Simulation summary

- Cd2RhPr in Fm-3m: r2SCAN+rVV10 (remark: 4f levels left out) calculated band gap E_g 0.00 eV
- CrNaO2 in C2/m: r2SCAN calculated band gap E_g 2.67 eV
- CdMg4S5 in R-3m: r2SCAN+rVV10 calculated band gap E_g 2.48 eV
- LiNa3Br4 in Pm-3m: PW91 calculated band gap E_g 4.35 eV
- ScInGa2O6 in P-3m1: GW (G0W0@PBEsol) calculated band gap E_g 3.67 eV
- Mn6NiCa3O16 in Cm: r2SCAN calculated band gap E_g 1.95 eV
- Ga3P2N in P3m1: HSE06 calculated band gap E_g 0.00 eV
- SrSb2SeF in C2/m: r2SCAN+rVV10 calculated band gap E_g 0.00 eV
- Li2MgO2 in Fdd2: r2SCANh calculated band gap E_g 5.63 eV
- TaSb2 in I4/mcm: PBE calculated band gap E_g 0.00 eV; vs lab value: TaSb2 (C2/m): band gap = 0 eV (a metal, no gap)
- TmO3H3 in P1: HSE06 (remark: 4f levels left out) calculated band gap E_g 6.70 eV
- InS in R3m: PBE+D3(BJ) calculated band gap E_g 0.75 eV; vs lab value: InS (Pnnm): band gap = 1.9 eV (single crystal, 300 K, optical measurements)
- AlScN2 in P4/mmm: PBEsol calculated band gap E_g 0.58 eV
- 2H-SnS2: HSE06@PBE calculated band gap E_g 2.03 eV; vs lab value: band gap = 2.1 eV (n-type)
- SrF2 in Fm-3m, fixed HgF2 cell: r2SCAN calculated band gap E_g 8.33 eV
- RbBF4 in F-43m: r2SCAN calculated band gap E_g 8.06 eV
- In4HgSr6 in P4/mmm: r2SCAN calculated band gap E_g 0.00 eV
- RuBi4I2 in I4/m: HSE06 calculated band gap E_g 1.08 eV
- TiZn3 in Fm-3m: PBE calculated band gap E_g 0.00 eV
- AuLi2F5 in C2/c: r2SCAN calculated band gap E_g 2.31 eV
- NaB2N2 in Pmc2_1: r2SCAN+rVV10 calculated band gap E_g 0.00 eV
- PdMg in Pm-3m, fixed MgAu cell: PBE calculated band gap E_g 0.00 eV
- Hg2Te3O8 in C2/c: HSE06 calculated band gap E_g 4.00 eV
- WZrTi2N2 in Amm2, on the lattice of HfZrTi2N2: PBEsol calculated band gap E_g 0.00 eV